According to r2SCAN meta-GGA, AlB2-type VB2 (space group P6/mmm) has an electron phonon coupling lambda of 0.32, a three lowest branches share of lambda of 64 %, a superconducting temperature of 0.00 K, a superconducting temperature anisotropic of 0.43 K, a Sommerfeld coefficient with phonon enhancement of 3.8 mJ/(K² mol of formula units) and a states of both spins at Fermi level of 0.41 per eV per atom. As measured, it has a Sommerfeld coefficient of 4.83 mJ/(mol K²).

According to r2SCAN meta-GGA, hexagonal NbP (space group P-6m2) has an electron phonon coupling lambda of 0.09, a three lowest branches share of lambda of 58 %, a superconducting temperature of 0.00 K, a superconducting temperature anisotropic of 0.00 K, a Sommerfeld coefficient with phonon enhancement of 0.94 mJ/(K² mol of formula units) and a states of both spins at Fermi level of 0.18 per eV per atom. Experimentally, NbP (I41md) has a Sommerfeld coefficient of 0.15 mJ/(mol K²) (below 10 K, from the heat capacity, on a single crystal).